Simulation summary

MgSc3In (Cmcm), (001) surface, 7.0 Å film; PBEsol; calculated band gap: 0.0 eV
Sr3FeSn2O9 (P-3m1); HSE06; calculated band gap: 0.0 eV
CdI2-type NiO$_{2}$; HSE06; calculated band gap: 2.5 eV
ideal beta-cristobalite GeO2 (Fd-3m); RS-DDH; calculated band gap: 7.7 eV [experiment: GeO2 (rutile, P42/mnm): band gap = 4.68 eV (10 K, optical absorption)]
O3-VNaO$_{2}$; HSE06; calculated band gap: 2.4 eV
Np$_{2}$CrK$_{2}$S$_{6}$ (C2/m, #12); HSE06; calculated band gap: 1.4 eV
Ca3In2As4 (Pnnm); r2SCAN+rVV10; calculated band gap: 0.7 eV
Y$_{2}$Ba$_{2}$O$_{5}$ (P4/mmm, #123); HSE06; calculated band gap: 3.5 eV